cobalt monogermanide (CoGe) (#221) / r2SCAN / elastic Debye temperature 300.9 K; vs measured: CoGe (P213): Debye temperature 403 K (calorimetric, T^3 term of the low-temperature heat capacity)
lithium metaborate dihydrate (LiH₄BO₄) (#5) / r2SCAN+rVV10 / calculated least direct gap 5.87 eV
PbSiGe (#8) / SevenNet-0 (machine-learned potential) (remark: doubtful: it relaxed to a cell whose proportions differ from the given one's by over 8%) / shear modulus (Hill average) 7.77 GPa / Young's modulus (Hill average) 22.00 GPa
KMo₂OF₅ (#23) / r2SCAN / density 4.07 g/cm³ / energy above competing phases 141 meV/atom / cohesive energy 4.62 eV/atom